DFT results

Calculations on NbAgCu₄ (F-43m) with LDA yield a mean atomic volume of 12.7 Å³ per atom. With r²SCAN+rVV10, we obtain for a random alloy of Te0.933S0.067 (P3121) a mean atomic volume of 33.5 Å³ per atom. Calculations on Cs₂Cu₃CoF₁₂ (P1) with r²SCAN+U yield a mean atomic volume of 15.1 Å³ per atom. With r2SCAN, we obtain for Sc₂Hf₂ZrSi₃ (Cmcm) a mean atomic volume of 18.6 Å³ per atom. With r²SCAN+rVV10, we obtain for Ti₂VTe₆ (C2/m) a mean atomic volume of 26.8 Å³ per atom. Calculations on Y2RhGa (P4/mmm) with r2SCAN yield a mean atomic volume of 21.4 Å³ per atom. Calculations on C₄H₄ClN₃ (P2₁/c) with r²SCAN+rVV10 yield a mean atomic volume of 10.3 Å³ per atom. In experiments on C4H4ClN3 (P21/c), the volume is 11.14 Å³/atom (125 K, diffraction). With PBEsol, we obtain for Mo2IrRu5Al4 (I4/mmm) a mean atomic volume of 13.6 Å³ per atom. Calculations on inverse perovskite Ba₃GeO (Pnma) with r2SCAN yield a mean atomic volume of 31.0 Å³ per atom. Calculations on Na₃YbSi₂O₇ (P6₃/m) with r2SCAN yield a mean atomic volume of 13.3 Å³ per atom. Calculations on La₂Zr₂O₇ (lanthanum zirconium oxide) (C2/m) ((001) in-plane biaxial strain of -3%) with PBEsol yield a mean atomic volume of 17.5 Å³ per atom. Experiment gives unstrained La2Zr2O7 (Fd-3m) a volume of 14.26 Å³/atom (diffraction). With r2SCAN, we obtain for CaIn5O8 (R-3m) a mean atomic volume of 14.1 Å³ per atom. With r2SCAN, we obtain for Ta₂C (ditantalum carbide) (Pnnm) a mean atomic volume of 13.8 Å³ per atom. Measurements on Ta2C (P-3m1) find a volume of 13.77 Å³/atom (293 K, diffraction). With PET-MAD-S 1.6 (machine-learned potential), we obtain for Si₅C₃Ge₂ (P3m1) a mean atomic volume of 13.9 Å³ per atom. Calculations on Zr2Cu2Ga (P4/mbm) with r2SCAN yield a mean atomic volume of 16.9 Å³ per atom. Calculations on PbSnSSe (P2/m) ((010) in-plane biaxial strain of -1.6%) with HSE06 yield a mean atomic volume of 26.5 Å³ per atom. Calculations on Ca₂PdPt₃Sb₄ (P-4m2) with r2SCAN yield a mean atomic volume of 22.7 Å³ per atom. Calculations on NbMoCu2Al4 (P-4m2) with HSE12s yield a mean atomic volume of 14.7 Å³ per atom. With r2SCAN, we obtain for YIrSn (Pnma) a mean atomic volume of 21.2 Å³ per atom. With r2SCAN, we obtain for L12 YbPd₃ a mean atomic volume of 16.9 Å³ per atom. Experimentally, it has a volume of 16.48 Å³/atom (diffraction). With r²SCAN+D3(BJ)-ATM+SOC, we obtain for BiSF (Pnma) a mean atomic volume of 19.1 Å³ per atom. Calculations on TiMo₃Co₈ (P3m1) with PBEsol yield a mean atomic volume of 11.6 Å³ per atom. With HSE06, we obtain for Ca6La5AuGa18O6S36 (P1) a mean atomic volume of 22.1 Å³ per atom. Calculations on AuCu₂Hg (I-4m2) with PBEsol yield a mean atomic volume of 15.0 Å³ per atom. Calculations on Pb₃Bi₃InTe₈ (R-3m) with r²SCAN+rVV10 yield a mean atomic volume of 34.4 Å³ per atom. With r2SCAN, we obtain for Na4HgPt3O8 (C2/m) a mean atomic volume of 12.4 Å³ per atom. With PET-OMAD-S (machine-learned potential), we obtain for CdZn₃Se₄ (R3m) a mean atomic volume of 23.7 Å³ per atom. Calculations on NbPd (P4/mmm) with mBEEF yield a mean atomic volume of 15.8 Å³ per atom. Calculations on KTaO₃ (potassium tantalum oxide) (Pm-3m) ((110) in-plane biaxial strain of +0.5%) with PBEsol yield a mean atomic volume of 12.8 Å³ per atom. Experiment gives unstrained KTaO3 (Pm-3m) a volume of 12.69 Å³/atom (298 K, diffraction). Calculations on Ti₂VAu (Ama2) with BEEF-vdW yield a mean atomic volume of 16.0 Å³ per atom. With r²SCAN+U, we obtain for TlCo₃O₆ (C2/m) a mean atomic volume of 11.1 Å³ per atom. With r2SCAN, we obtain for LaNiB (P2₁/c) a mean atomic volume of 17.1 Å³ per atom.